{"compound": "K3NpV2S6 (potassium neptunium vanadium sulfide)", "space_group": "C2/m, no. 12", "method": "r2SCAN", "ΔE_hull [meV/atom]": 22, "E_coh [eV atom⁻¹]": 4.39, "DOS at the Fermi level [per eV per atom]": 0.57, "band value of the electronic specific heat coefficient [mJ/(mol K²)]": 16.2, "mass per unit volume [g/cm3]": 3.95, "formation enthalpy with spin-orbit coupling [eV atom⁻¹]": -1.550}
{"compound": "plutonium hexaboride (PuB6)", "space_group": "Pm-3m, no. 221", "method": "r2SCAN", "ΔE_hull [meV/atom]": 0.0, "E_coh [eV atom⁻¹]": 6.28, "DOS at the Fermi level [per eV per atom]": 0.36, "band value of the electronic specific heat coefficient [mJ/(mol K²)]": 5.88, "mass per unit volume [g/cm3]": 7.37, "formation enthalpy with spin-orbit coupling [eV atom⁻¹]": -0.484, "measured": "density = 7.25 g/cm³ (approximate)"}
{"compound": "Y6As5Te", "space_group": "C2/m", "method": "r2SCAN+rVV10", "ΔE_hull [meV/atom]": 0.0, "E_coh [eV atom⁻¹]": 5.48, "DOS at the Fermi level [per eV per atom]": 0.17, "band value of the electronic specific heat coefficient [mJ/(mol K²)]": 4.8, "mass per unit volume [g/cm3]": 5.70, "formation enthalpy with spin-orbit coupling [eV atom⁻¹]": -1.824}
{"compound": "Ba5In4Bi5", "space_group": "P4nc", "method": "r2SCAN+rVV10", "ΔE_hull [meV/atom]": 9, "E_coh [eV atom⁻¹]": 3.31, "DOS at the Fermi level [per eV per atom]": 0.61, "band value of the electronic specific heat coefficient [mJ/(mol K²)]": 20.0, "mass per unit volume [g/cm3]": 7.15, "formation enthalpy with spin-orbit coupling [eV atom⁻¹]": -0.863, "measured": "Sommerfeld coefficient = 37.4 mJ/(mol K²) (from 3 to 7 K, from the normal state's heat capacity, on a single crystal)"}
{"compound": "ScTiMo2C3 (scandium titanium molybdenum carbide)", "space_group": "Cm, no. 8", "method": "r2SCAN", "ΔE_hull [meV/atom]": 117, "E_coh [eV atom⁻¹]": 6.59, "DOS at the Fermi level [per eV per atom]": 0.36, "band value of the electronic specific heat coefficient [mJ/(mol K²)]": 6.02, "mass per unit volume [g/cm3]": 6.25}
{"compound": "Hf2TaRu5B2", "space_group": "P4/mbm", "method": "r2SCAN", "ΔE_hull [meV/atom]": 0.0, "E_coh [eV atom⁻¹]": 7.20, "DOS at the Fermi level [per eV per atom]": 0.30, "band value of the electronic specific heat coefficient [mJ/(mol K²)]": 7.0, "mass per unit volume [g/cm3]": 12.95, "formation enthalpy with spin-orbit coupling [eV atom⁻¹]": -0.752}
{"compound": "Sr3Mn2RuO9", "space_group": "P-3m1", "method": "r2SCAN+U", "ΔE_hull [meV/atom]": 11, "DOS at the Fermi level [per eV per atom]": 0.09, "band value of the electronic specific heat coefficient [mJ/(mol K²)]": 3.3, "mass per unit volume [g/cm3]": 5.87}
{"compound": "RbIrO3 (rubidium iridium oxide)", "space_group": "Cmcm, no. 63", "method": "r2SCAN", "ΔE_hull [meV/atom]": 11, "E_coh [eV atom⁻¹]": 4.44, "DOS at the Fermi level [per eV per atom]": 0.29, "band value of the electronic specific heat coefficient [mJ/(mol K²)]": 3.45, "mass per unit volume [g/cm3]": 7.79, "formation enthalpy with spin-orbit coupling [eV atom⁻¹]": -1.186}
{"compound": "Sc3Zn3O (scandium zinc oxide)", "space_group": "Fd-3m, no. 227", "method": "r2SCAN", "ΔE_hull [meV/atom]": 0.0, "E_coh [eV atom⁻¹]": 4.00, "DOS at the Fermi level [per eV per atom]": 0.51, "band value of the electronic specific heat coefficient [mJ/(mol K²)]": 8.47, "mass per unit volume [g/cm3]": 5.40}
{"compound": "Hf4Ru5In intermetallic", "space_group": "P4/mmm, no. 123", "method": "r2SCAN", "ΔE_hull [meV/atom]": 12, "E_coh [eV atom⁻¹]": 6.67, "DOS at the Fermi level [per eV per atom]": 0.21, "band value of the electronic specific heat coefficient [mJ/(mol K²)]": 4.8, "mass per unit volume [g/cm3]": 13.21, "formation enthalpy with spin-orbit coupling [eV atom⁻¹]": -0.747}
{"compound": "Pt6Cu3Al intermetallic", "space_group": "P21/m, no. 11", "method": "r2SCAN", "ΔE_hull [meV/atom]": 38, "E_coh [eV atom⁻¹]": 5.30, "DOS at the Fermi level [per eV per atom]": 0.59, "band value of the electronic specific heat coefficient [mJ/(mol K²)]": 13.9, "mass per unit volume [g/cm3]": 16.43, "formation enthalpy with spin-orbit coupling [eV atom⁻¹]": -0.349}
{"compound": "MgNiGa2 intermetallic", "space_group": "Cmcm, no. 63", "method": "r2SCAN", "ΔE_hull [meV/atom]": 0.0, "E_coh [eV atom⁻¹]": 3.35, "DOS at the Fermi level [per eV per atom]": 0.33, "band value of the electronic specific heat coefficient [mJ/(mol K²)]": 3.12, "mass per unit volume [g/cm3]": 6.06}
{"compound": "ordered Zn3In0.25Ga1.75", "space_group": "R-3m, no. 166", "method": "r2SCAN", "ΔE_hull [meV/atom]": 139, "E_coh [eV atom⁻¹]": 1.86, "DOS at the Fermi level [per eV per atom]": 0.31, "band value of the electronic specific heat coefficient [mJ/(mol K²)]": 3.60, "mass per unit volume [g/cm3]": 6.76}
{"compound": "V2ZnC (vanadium zinc carbide)", "space_group": "R3m, no. 160", "method": "r2SCAN", "ΔE_hull [meV/atom]": 29, "E_coh [eV atom⁻¹]": 5.02, "DOS at the Fermi level [per eV per atom]": 0.43, "band value of the electronic specific heat coefficient [mJ/(mol K²)]": 4.04, "mass per unit volume [g/cm3]": 6.30}
{"compound": "AuInTe (gold indium telluride)", "space_group": "P3m1, no. 156", "method": "r2SCAN+rVV10", "ΔE_hull [meV/atom]": 93, "E_coh [eV atom⁻¹]": 3.19, "DOS at the Fermi level [per eV per atom]": 0.36, "band value of the electronic specific heat coefficient [mJ/(mol K²)]": 2.55, "mass per unit volume [g/cm3]": 9.83, "formation enthalpy with spin-orbit coupling [eV atom⁻¹]": -0.206}
{"compound": "FePt8Ga2 intermetallic", "space_group": "C2/m, no. 12", "method": "r2SCAN", "ΔE_hull [meV/atom]": 87, "E_coh [eV atom⁻¹]": 5.42, "DOS at the Fermi level [per eV per atom]": 0.72, "band value of the electronic specific heat coefficient [mJ/(mol K²)]": 18.6, "mass per unit volume [g/cm3]": 17.75, "formation enthalpy with spin-orbit coupling [eV atom⁻¹]": -0.327}
{"compound": "Pd9Pt2Zn", "space_group": "P4/mmm", "method": "r2SCAN", "ΔE_hull [meV/atom]": 13, "E_coh [eV atom⁻¹]": 4.27, "DOS at the Fermi level [per eV per atom]": 1.24, "band value of the electronic specific heat coefficient [mJ/(mol K²)]": 35.2, "mass per unit volume [g/cm3]": 13.18, "formation enthalpy with spin-orbit coupling [eV atom⁻¹]": -0.132}
{"compound": "Cr4CoIr3 intermetallic", "space_group": "I4/mmm, no. 139", "method": "r2SCAN", "ΔE_hull [meV/atom]": 72, "E_coh [eV atom⁻¹]": 5.12, "DOS at the Fermi level [per eV per atom]": 1.24, "band value of the electronic specific heat coefficient [mJ/(mol K²)]": 23.36, "mass per unit volume [g/cm3]": 13.32, "formation enthalpy with spin-orbit coupling [eV atom⁻¹]": -0.118}
{"compound": "CaLaAgZn intermetallic", "space_group": "F-43m, no. 216", "method": "r2SCAN", "ΔE_hull [meV/atom]": 11, "E_coh [eV atom⁻¹]": 2.89, "DOS at the Fermi level [per eV per atom]": 0.64, "band value of the electronic specific heat coefficient [mJ/(mol K²)]": 6.08, "mass per unit volume [g/cm3]": 5.64}
{"compound": "SrPdGe2 (strontium palladium germanide)", "space_group": "R-3m, no. 166", "method": "r2SCAN", "ΔE_hull [meV/atom]": 33, "E_coh [eV atom⁻¹]": 4.07, "DOS at the Fermi level [per eV per atom]": 0.27, "band value of the electronic specific heat coefficient [mJ/(mol K²)]": 2.52, "mass per unit volume [g/cm3]": 6.40}
{"compound": "LaZn3Al intermetallic", "space_group": "I4mm, no. 107", "method": "r2SCAN", "ΔE_hull [meV/atom]": 19, "E_coh [eV atom⁻¹]": 2.81, "DOS at the Fermi level [per eV per atom]": 0.39, "band value of the electronic specific heat coefficient [mJ/(mol K²)]": 4.60, "mass per unit volume [g/cm3]": 6.09}
{"compound": "Y4RuRh2", "space_group": "I4/mmm", "method": "r2SCAN", "ΔE_hull [meV/atom]": 70, "E_coh [eV atom⁻¹]": 5.39, "DOS at the Fermi level [per eV per atom]": 0.53, "band value of the electronic specific heat coefficient [mJ/(mol K²)]": 8.68, "mass per unit volume [g/cm3]": 6.98}
{"compound": "Ta2PdSe5", "space_group": "Cmcm", "method": "r2SCAN+rVV10", "ΔE_hull [meV/atom]": 27, "E_coh [eV atom⁻¹]": 5.12, "DOS at the Fermi level [per eV per atom]": 0.12, "band value of the electronic specific heat coefficient [mJ/(mol K²)]": 2.32, "mass per unit volume [g/cm3]": 7.78, "formation enthalpy with spin-orbit coupling [eV atom⁻¹]": -0.789}
{"compound": "BaNiSi (barium nickel silicide)", "space_group": "Cmce, no. 64", "method": "r2SCAN", "ΔE_hull [meV/atom]": 7, "E_coh [eV atom⁻¹]": 4.32, "DOS at the Fermi level [per eV per atom]": 0.78, "band value of the electronic specific heat coefficient [mJ/(mol K²)]": 5.52, "mass per unit volume [g/cm3]": 5.10}